Calculated properties

| Formula | Space group | Case | Theory | Remark | Result | expt. |
|---|---|---|---|---|---|---|
| In2Sn17 | P1 | - | r2SCAN+rVV10 | - | formation energy 0.08 eV/atom | - |
| Ba2PbO3 | C2 | - | r²SCAN | - | volume 20.7 Å³/atom | - |
| InBSb₂ | P4̄m2 | - | PET-OMAD-S (machine-learned potential) | - | elastic constant C44 42.13 GPa; Poisson's ratio (Hill average) 0.310; Vickers hardness (empirical estimate) 4.076 GPa; longitudinal speed of sound in a polycrystal 4.015 km/s; transverse speed of sound in a polycrystal 2.108 km/s; elastic Debye temperature 239.3 K | - |
| AuCa₂N | Cmcm | - | HSE06 with spin-orbit coupling | - | band gap by HSE06 with spin-orbit coupling 0.00 eV; inversion energy by HSE06 (negative if inverted) 1.77 eV; topological band gap by HSE06 0.00 eV | - |
| γ-TiAl | P4/mmm | +2% uniaxial strain along [110], other dimensions held | GGA-PBEsol | - | density of states within about 0.2 eV of the Fermi level 0.911 states/eV per atom; mean Fermi velocity 3.693 10⁵ m/s; Drude plasma energy (mean over directions) 4.840 eV; resistivity times mean free path, ρλ (mean over directions) 8.795 10⁻¹⁶ Ω m²; energy relative to the unstrained cell 3.686 meV/atom; uniaxial stress, positive in tension 3.554 GPa | - |
| C | R3̄m | two-dimensional structure, 3L | LDA | - | cleavage energy 0.13 J/m2 | - |
| Gd2Y3P4 | R-3m | - | r²SCAN | - | largest atomic moment 7.13 μB; magnetisation 0.00 T; size of the spin polarisation at Fermi level 0.0 %; lead of parallel spins over the best other order -23 meV per magnetic atom | - |
| In4AlP5 | Cm | neutral P vacancy (site 1 of 5), 30-atom cell, from the pure elements | LDA | doubtful: it includes the strain energy of another functional's geometry | formation energy 2.63 eV | - |
| Sn₂IrRb | Cmcm | - | r²SCAN | - | net magnetic moment 0.00 μB/atom | - |
| MoBeO₄ | F4̄3m | - | r²SCAN | - | density 2.38 g/cm³; cohesive energy 5.82 eV/atom | - |
| Ca₃GeAs | Pm3̄m | - | GGA-PBEsol | - | lowest optical phonon at the zone centre (negative if imaginary) -29.46 cm⁻¹ | - |
| MnYSbO | P4/nmm | - | r2SCAN+rVV10 | - | largest atomic moment 3.95 μB; magnetisation 0.00 T; lead of parallel spins over the best other order -342 meV per magnetic atom | - |
| ZnO | F-43m | - | GGA-PBEsol | - | volume 11.8 Å³/atom | ZnO (P63mc): volume = 11.90 Å³/atom (293 K, diffraction) |
| GaBP₂ | P4̄m2 | -1.5% biaxial strain parallel to (001), zero out-of-plane strain | GGA-PBE | - | calculated smallest direct gap 0.659 eV | - |
| Pb₂Fr₅F₉ | I4/mmm | - | r²SCAN | - | density 6.70 g/cm³; energy above competing phases 11 meV/atom | - |
| TiMg₂SiO₆ | Cm | same cell size and shape as Mg₂SiGeO₆ | AM05 | doubtful | hole mass (harmonic mean over directions) 4.088 m_e | - |
| Zn₃MgO₄ | Pm3̄m | - | GGA-PBEsol | - | bulk modulus 180 GPa | - |
| 2H-GaCuO₂ | P6₃/mmc | - | GGA-PBEsol | - | mean electron effective mass 0.47 m_e | - |
| GeSi₂H | P3̄m1 | - | r2SCAN+rVV10 | - | formation energy 0.04 eV/atom | - |
| 2H-LiNbS2 | P63/mmc | - | HSE06 with spin-orbit coupling | - | excess of the least direct gap over the band gap by HSE06 with spin-orbit coupling 0.74 eV; narrowing of HSE06's band gap by spin-orbit coupling 0.00 eV | - |
| NiCoRe₂Si₂ | Cmcm | - | r²SCAN | - | formation energy -0.29 eV/atom | - |
| Sn₃STe₂ | P3̄m1 | - | PET-OMAD-S (machine-learned potential) | - | bulk modulus 49 GPa | - |
| AlGaN₂ | P3m1 | biaxially strained by +2.4% in the (0001) plane | GW (G0W0 from PBE) | - | calculated smallest direct gap 3.923 eV | - |
| Mo₂TiNb | Cmmm | same cell size and shape as NbWMo₂ | AM05 | - | density of states within about 0.2 eV of the Fermi level 1.092 states/eV per atom; mean Fermi velocity 3.961 10⁵ m/s | - |
| Sn₂Th₃O₈ | I4/mmm | - | r2SCAN+rVV10 | - | density 8.73 g/cm³; energy above competing phases 40 meV/atom; cohesive energy 7.10 eV/atom | - |
| AuBaAs | P6₃/mmc | - | HSEsol | - | net magnetic moment 0.00 μB/atom | - |
| S₂Cl₆F₆ | P1 | - | r2SCAN+D4 | - | volume 21.4 Å³/atom | - |
| Pt₂Rb | Fd3̄m | - | r²SCAN | - | volume 20.5 Å³/atom | - |
| Mn₂NaCsAs₂ | P4mm | double counting: following, kelvin: 600 | PBEsol+DMFT at 600 K | - | magnetic ions' share of the states at the poorer edge of the gap by DMFT, taken as 0 if there is no gap or a wide band sets it 0.0 % | - |
| CsCaI3 | Cmcm | - | r2SCAN+rVV10 | - | mean electron effective mass 0.65 m_e | - |
| SnSi₃Ge₄ | Pmm2 | substitutional boron on the silicon site (BSi) (site 2 of 2), 1 of 12 replaced | GGA-PBEsol | - | lattice constant a 3.969 Å; lattice constant b 7.974 Å; lattice constant c 5.648 Å; mean distance from the doped site to its 4 nearest neighbours 2.124 Å; change in volume per atom -2.793 % | - |
| gamma-CuI | F-43m | - | PBE0 | - | calculated band gap 3.27 eV | band gap = 3.1 eV (zincblende) |